According to r2SCAN+rVV10, CsTl2NpBr8 (P2/m, monoclinic) has an atomic volume of 36.6 Å^3/atom.
According to EAM (force field), Co2PtNiCu4 (P3m1, trigonal) has an atomic volume of 11.8 Å^3/atom.
According to r2SCAN, Sr4NiIn (P-1) has an atomic volume of 36.3 Å^3/atom.
At the r2SCAN level, Nb6MoMn (I4/mmm, tetragonal) shows an atomic volume of 17.0 Å^3/atom.
According to r2SCAN, Ca3PdAu (P2_1/c, monoclinic) has an atomic volume of 27.3 Å^3/atom.
According to PBEsol, Hf2ZrCN2 (P3m1, trigonal) (+1.5% uniaxial strain along [11-20]) has an atomic volume of 12.0 Å^3/atom.
According to r2SCAN, Sr2TiPt4Ge3 (P-4m2) has an atomic volume of 19.7 Å^3/atom.
At the r2SCAN+rVV10 level, C13H17ClN2O (P-1, triclinic) shows an atomic volume of 8.9 Å^3/atom.
According to r2SCAN+rVV10, ordered Cs0.5K0.5HgSb (P-3m1, trigonal) has an atomic volume of 36.2 Å^3/atom.
At the r2SCAN level, TiAg2Au (P2/m) shows an atomic volume of 17.1 Å^3/atom.
According to EAM (force field), ZrPtNi4 (F-43m) (at 5 GPa) has an atomic volume of 12.4 Å^3/atom.
According to r2SCAN, Ca2GdOsO6 (C2/m, monoclinic) has an atomic volume of 13.3 Å^3/atom.
At the r2SCANh level, TlCu12In6Al5S24 (P1, triclinic) shows an atomic volume of 20.1 Å^3/atom.
According to r2SCAN, LaIr3Ge2 (P6/mmm, hexagonal) has an atomic volume of 17.7 Å^3/atom.
According to r2SCAN+rVV10, ScCmCl6 (C2, monoclinic) has an atomic volume of 28.6 Å^3/atom.
At the r2SCAN level, NiAlSi (R-3m, rhombohedral) shows an atomic volume of 13.8 Å^3/atom.
At the r2SCAN level, HfRuSi (P-62m, hexagonal) shows an atomic volume of 15.5 Å^3/atom.
According to r2SCAN, Mg2Ga2O5 (C2/m, monoclinic) (no spin) has an atomic volume of 10.1 Å^3/atom.
According to r2SCAN, SrTi2O4 (Cmcm) has an atomic volume of 11.4 Å^3/atom.
According to SevenNet-0 (machine-learned potential), Ti3GeN (Cmcm, orthorhombic) has an atomic volume of 13.7 Å^3/atom.
At the r2SCAN+rVV10 level, C10H20O2Si (P-1, triclinic) shows an atomic volume of 7.8 Å^3/atom.
According to r2SCAN+rVV10, RbCuSbCl6 (P1, triclinic) has an atomic volume of 26.5 Å^3/atom.
At the r2SCAN level, Ca2Pd2Sb (C2/c) shows an atomic volume of 22.5 Å^3/atom.
At the HSE06+D3(BJ) level, SnTe2 (R-3m, rhombohedral) shows an atomic volume of 29.3 Å^3/atom.
According to r2SCAN, CsKGeCl6 (F-43m, cubic) has an atomic volume of 28.5 Å^3/atom.
According to r2SCAN, KBaBiHgO6 (F-43m) has an atomic volume of 15.0 Å^3/atom.
According to r2SCAN, Y3PdIn5 (P-62m, hexagonal) has an atomic volume of 24.0 Å^3/atom.
At the r2SCAN level, LaNiNb2N4 (Cmcm, orthorhombic) shows an atomic volume of 11.7 Å^3/atom.
According to LAK, Ti2Ga (P6_3/mmc, hexagonal) has an atomic volume of 16.8 Å^3/atom. Measurements on Ti2Ga (P63/mmc) find a volume of 16.15 Å³/atom (diffraction).
According to PET-OMat-S (machine-learned potential), Li2TiF6 (P42/mnm) has an atomic volume of 11.1 Å^3/atom. Experimentally, Li2TiF6 (P42/mnm) has a volume of 10.64 Å³/atom (diffraction).
According to r2SCAN, CsHgAlTe3 (P2_1/c, monoclinic) has an atomic volume of 41.7 Å^3/atom.
According to r2SCAN, Cu2C3S3 (P-1, triclinic) has an atomic volume of 14.7 Å^3/atom.